Simulation summary

When ScRh4PtP [P4/mmm, no. 123] is calculated with r2SCAN, the E_form is -0.78 eV/atom.
We ran PET-OMAD-S (machine-learned potential) on WSiC2 [P3m1, no. 156] and found that its atomic volume is 11.5 Å³ per atom.
When ScF3 [P-3c1, no. 165] is calculated with r2SCAN, the E_form is -4.09 eV/atom. In the lab, ScF3 (ReO3 type, Pm-3m) shows a formation enthalpy of -1585.3 kJ/mol (298 K).
We ran r2SCAN+rVV10 on RbCu2TaTe4 [Ama2, no. 40] and found that its E_form is -0.53 eV/atom.
We ran PBEsol on MgTiB4 [P6/mmm, no. 191] and found that its phonon-limited electrical resistivity at 300 K in the lowest-resistivity direction is 6.09 micro-ohm cm, its maximum-to-minimum directional resistivity ratio is 1.18, its phonon-limited electrical resistivity at 77 K from the Ziman formula is 0.16 micro-ohm cm, its phonon-limited (1/ρ)(dρ/dT) at T = 300 K is 0.58 % per K, its Drude transport lifetime τ_tr at T = 300 K is 37.7 fs and its ħω_p (PBEsol) is 4.38 eV.
When LiAs3O4Cl2 [P1] is calculated with HSE06, the calculated band gap E_g is 3.85 eV.
When V3MoAl2N2 [P3m1, no. 156] is calculated with MACE-MPA-0 (machine-learned potential), the wavenumber of the lowest-lying optical phonon at the Brillouin zone centre (negative if imaginary) is 84.12 cm-1.
We ran PET-OMat-S+D3(BJ) (machine-learned potential) on an ultrathin sheet of ordered ZrSe1.5S1.5 [Pm, no. 6] (2 ML) and found that its energy of cleavage is 0.39 J m⁻².
When CaCl2-type CaBr2 [Pnnm, no. 58] is calculated with r2SCAN, the E_form is -2.31 eV/atom. In the lab, CaBr2 (Pnnm) shows a formation enthalpy of -672.4 kJ/mol (orthorhombic, 298 K).
We ran anisotropic Eliashberg theory in PBEsol on Nb2CP [P63/mmc] and found that its superconducting critical temperature T_c (anisotropic Migdal–Eliashberg) is 0.6 K.
We ran r2SCAN on Rb3SnP3S8 [Cmcm, no. 63] and found that its calculated band gap E_g is 1.63 eV.
We ran PBEsol on β-SrSi2 [I41/amd] and found that its ρ(300 K) is 30.2 micro-ohm cm.
We ran r2SCAN, of the electrons alone, at long wavelengths on HgMoO4 [C2/c] and found that its birefringence is 0.332 and its RI is 2.264.
When MgTiNi2 [Fm-3m] is calculated with r2SCAN, the calculated density is 5.91 g cm⁻³, the E_compound − E_competing phases is 78 meV per atom, the cohesive energy E_c is 4.19 eV/atom and the density of states at the Fermi level is 0.74 per eV per atom.
When rorisite (CaFCl) [P4/nmm, no. 129] is calculated with PBEsol (remark: doubtful), the hole effective mass m_h* harmonically averaged over directions is 1.419 m_0.
We ran r2SCAN on Ac8(AsO3)7(AsO4) [P1, no. 1] and found that its net magnetization is 0.00 μB/atom.
When Mg-doped CuInSe2 (10^20 cm⁻³) grown at 950 °C with an anion share of 0.8 and a Cu share of 1 is calculated with r2SCAN, the log₁₀(p/cm⁻³) is 20.98, the log10 of the number of compensating elementary charges per cm³ is 18.83 and the solute supersaturation Δμ is -0.313 eV.
When Cr2VO7 [P1, no. 1] is calculated with r2SCAN+U, the calculated density is 3.42 g cm⁻³ and the E_compound − E_competing phases is 24 meV per atom.
When rock-salt LiI (uniaxially strained by -1% along [001]) is calculated with PBE+SOC, the atomic volume is 27.2 Å³ per atom. In the lab, unstrained LiI (Fm-3m) shows a volume of 27.00 Å³/atom (diffraction).
When ordered Ba0.5Sr0.5ZrO3 [Imm2, no. 44] (biaxial ε_∥ = -2%, (010) plane) is calculated with revPBE (remark: doubtful), the hole effective mass m_h* harmonically averaged over directions is 2.342 m_0.
When Nb5Te4 [I4/m, no. 87] is calculated with r2SCAN, the net magnetization is 0.00 μB/atom.
We ran r2SCAN on Lu2MgGa2 [P4/mbm, no. 127] and found that its net magnetization is 0.00 μB/atom.
When Cs2CdI4 [C2221, no. 20] (gap: HSE06, wavelength: 589, thickness: 500) is calculated with an independent-particle absorption spectrum (r2SCAN+rVV10, shifted to HSE06's gap), the Abbe's number is 20.9.
When NdFeNi3B [P6/mmm] is calculated with r2SCAN, the calculated density is 8.23 g cm⁻³, the E_compound − E_competing phases is 37 meV per atom and the density of states at the Fermi level is 0.60 per eV per atom.
When LiInO2 [I41/amd] (+2% biaxial strain in the (001) plane, other dimensions held) is calculated with PBE+D3, the electron effective mass is 0.28 m_0.
When KZr2CO2 [P-3m1, no. 164] (wavelength: 633, thickness: 10) is calculated with r2SCAN, for the best-conducting or the mean polarisation, the lowest plasmon energy (best-conducting or mean polarization) is 1.82 eV and the photon energy at which the interband ε_2 reaches 1 for the best-conducting or the mean polarization is 2.27 eV.
When MgNiPb [Pnma, no. 62] is calculated with r2SCAN, from the optical spectrum, the conduction-electron plasma energy is 4.35 eV.
When Cd_Mn (next to 2 Mn and 6 Te) in Mn3PdTe4 [C2/m, no. 12] (sublattice concentration 1/12) is calculated with PBE, the density of states N(E) averaged over approximately E_F ± 0.4 eV is 0.506 states/eV per atom, the spin polarization near E_F is 11.98 %, the net magnetic moment of the simulation cell (spin only) is 19.17 Bohr magnetons and the largest atomic spin magnetic moment is 3.961 Bohr magnetons.
We ran PBE+D4 on C [Fd-3m] (+1.6% uniaxial strain along [001], other dimensions held) and found that its hole effective mass m_h* harmonically averaged over directions is 0.341 m_0, its ΔE vs. the undeformed cell is 4.784 meV per atom and its axial stress under uniaxial loading (tensile positive) is 16.80 GPa. Experiment gives unstrained C (diamond, Fd-3m) a hole mass of 0.75 m_e (300 K, density-of-states).
We ran r2SCAN on Y2Be7S [R32, no. 155] and found that its calculated band gap E_g is 0.00 eV.
When Co2Si5O12 [I222, no. 23] is calculated with r2SCAN+U, the net magnetization is 0.00 μB/atom.
We ran r2SCAN on Fe3Si4As3 [R-3m, no. 166] and found that its atomic volume is 13.4 Å³ per atom.